When CsAgFe2Br8 in P-3 is calculated with r2SCAN+U+rVV10, the separation of the two highest valence bands in the VBM spin channel is 0.00 eV.
We ran r2SCAN+U on yttrium molybdenum oxide (Y5Mo2O12) in Pmn2_1 and found that its mean Bader atomic volume of yttrium is 12.6 Å^3, its mean Bader atomic volume of molybdenum is 9.5 Å^3 and its mean Bader atomic volume of oxygen is 14.1 Å^3.
When the Sb_W defect (11-fold site) in intermetallic WAl4 in Cm (on 1 of 6 sublattice sites) is calculated with PBEsol, the ΔE_sub is 2.41 eV.
We ran r2SCAN+rVV10 on monolayer PtTe2 on NbSe2 and found that its work of adhesion W_adh for rigid separation is 0.360 J/m², its sheet-to-surface distance is 3.24 angstrom, its contact work function is 5.81 eV and its vacuum level (VL) shift due to the added sheet is -0.958 eV.
When intermetallic Ru2PtIn in I4/mmm is calculated with SG4, the mean atomic volume is 15.1 Å³ per atom.
When intermetallic Pd6In2Bi in P-62m is calculated with r²SCAN, the mean Bader charge on palladium atoms is -0.31 e, the mean Bader charge on indium atoms is 0.69 e and the mean Bader charge on bismuth atoms is 0.52 e.
We ran r2SCAN shifted to the HSE06 gap on Zn2(PO4)F in C2/c and found that its direct-transition absorption onset at α = 1 × 10⁴ cm⁻¹ is 6.64 eV, its calculated offset of the absorption onset above the band gap is 1.16 eV, its direct-transition absorption onset at α = 10 × 10⁴ cm⁻¹ is 7.48 eV, its direct contribution to the absorption coefficient at 589 nm is 0.00 per μm and its theoretical maximum power conversion efficiency of a 0.5 μm thick solar cell from direct absorption is 0.0 %.
We ran r2SCAN+rVV10 on Pb4O2SBr2 in C2/m and found that its E_above_hull is 5 meV/atom, its cohesive energy is 3.81 eV per atom, its calculated density is 7.70 g/cm^3 and its formation energy with SOC is -1.008 eV per atom.
We ran r²SCAN on ZnRuTeO6 in P4_2nm (T = 300 K) and found that its median mean free path of heat carriers is 68 nm, its median group velocity of heat-carrying phonons is 3.7 km/s and its κ-weighted median phonon relaxation time is 16 ps.
We ran vdW-DF-cx on zinc indium sulfide (Zn3In2S6) in P3m1 and found that its calculated smallest direct band-gap energy Eg,dir is 0.09 eV. When it is measured, the band gap is 2.8 eV (optical absorption).
When CaCrFeC2 in I-4m2 is calculated with r²SCAN, the absorptive part of the interband relative permittivity at 3 eV is 6.8 and the absorptive part of the interband relative permittivity at 5 eV is 8.6.
We ran r²SCAN on Na2TeO3 in P2_1/c and found that its stiffness coefficient c11 is 71.2 GPa, its stiffness coefficient c12 is 28.2 GPa, its stiffness coefficient c13 is 27.0 GPa, its stiffness coefficient c22 is 83.3 GPa, its stiffness coefficient c23 is 17.0 GPa and its stiffness coefficient c33 is 67.4 GPa.
We ran r²SCAN on intermetallic Y3Co7Zn2 in R-3m and found that its electron occupation of the 4d subshell per yttrium atom is 2.4, its occupied Y 4d band center relative to the Fermi level is -2.43 eV, its electron occupation of the 3d subshell per cobalt atom is 7.8, its occupied Co 3d band center relative to the Fermi level is -2.41 eV, its electron occupation of the 3d subshell per zinc atom is 9.9 and its occupied Zn 3d band center relative to the Fermi level is -7.59 eV.
We ran r2SCAN+rVV10 on Ba6SbSe4 in Cmcm and found that its electron occupation of the 4p subshell per selenium atom is 5.5 and its occupied Se 4p band center relative to the Fermi level is -3.37 eV.
We ran r2SCAN+rVV10 on amorphous Te0.53S0.27As0.2 (remark: a learned potential made the glass; this method failed its lab check; its conductivities tend to be low) and found that its AF thermal conductivity at 100 K is 0.128 W/m·K, its AF thermal conductivity at 150 K is 0.134 W/m·K, its AF thermal conductivity at 200 K is 0.137 W/m·K, its AF thermal conductivity at 250 K is 0.138 W/m·K, its AF thermal conductivity at 400 K is 0.139 W/m·K and its AF thermal conductivity at 500 K is 0.140 W/m·K.
We ran r2SCAN+rVV10 on P6/mmm NbB2(0001) on P31c Si3N4(10-10) (remark: this method failed a lab check: work of separation) and found that its interface separation energy is 3.76 J/m².